DFT results

Formula	Space group	Case	Theory	Remark	Result	measured
BeSiP2	-	slab cut parallel to the (11-20) plane, about 11 Å thick (on the ordered crystal's own axes), with As for the outermost P	DFT (PBEsol)	-	average nearest-neighbor distance 2.162 Å; separation of the outermost nuclei along the surface normal 9.952 Å; shortest interatomic distance between a substituted site and the remainder of the film 2.209 Å	-
cesium rubidium gold arsenide Cs2RbAu3As2	R-3m	-	DFT (r2SCAN)	-	density ρ 6.80 g/cm3; atomisation energy per atom 2.84 eV per atom	-
orthorhombic CaHfO3	Pnma	-	r2SCAN+rVV10	-	density ρ 7.03 g/cm3; decomposition energy ΔEd (compound minus competing phases) -38 meV/atom; atomisation energy per atom 7.20 eV per atom	-
potassium nickel arsenide K2NiAs2	Cmcm	no spin	DFT (r2SCAN)	-	volume 27.4 Å³/atom	K2NiAs2 (Cmcm): volume = 26.32 Å³/atom (diffraction)
Ga3As2Sb	Imm2	-	PET-OMAD-S (machine-learned potential)	-	volume 24.5 Å³/atom	-
barium iron phosphide BaFe2P2	I4/mmm	-	PET-OMAD-S (machine-learned potential)	without LO-TO splitting	highest phonon wavenumber at q = 0 (without LO–TO splitting) 419 1/cm	-
Mn-Ga-Al compound MnGaAl	P4/mmm	-	DFT (r2SCAN)	-	volume 15.1 Å³/atom	-
ordered Ba0.6Sr0.4F2	R-3m	-	DFT (PBEsol)	-	magnetic moment 0.00 μ_B/atom	-
CrTcCl6	R-3	-	r2SCAN+rVV10	-	largest local moment 2.99 Bohr magnetons; μ0M 0.07 T; absolute DOS spin polarization at EF 100 %; lowest energy among non-FM spin configurations, referenced to FM -130 meV per magnetic atom	-
magnesium tin telluride MgSnTe2	P3m1	-	r2SCAN+rVV10	-	density ρ 4.90 g/cm3; atomisation energy per atom 3.17 eV per atom	-
PbLaO2Cl	I4mm	-	r2SCANh	-	calculated direct gap Eg^dir 4.46 eV; density ρ 6.55 g/cm3	-
RaUO4	R-3m	-	r2SCAN+rVV10	-	density ρ 9.48 g/cm3; decomposition energy ΔEd (compound minus competing phases) 112 meV/atom; atomisation energy per atom 6.50 eV per atom	-
Lu-Mg-Cd compound LuMgCd	P-6m2	-	r2SCAN+rVV10	-	magnetic moment 0.00 μ_B/atom	-
ordered Hf0.5Ti0.5NCl	P21/m	gap: HSE06, wavelength: 450, thickness: 500	r2SCAN+rVV10	-	calculated Kane parameter Ep for the transition across the lowest direct bandgap 1.15 eV	-
RbWSbO6	Ima2	-	DFT (r2SCAN)	-	volume 15.2 Å³/atom	-
cesium trichlorostannate	R3m	-	DFT (r2SCAN)	-	magnetic moment 0.00 μ_B/atom	-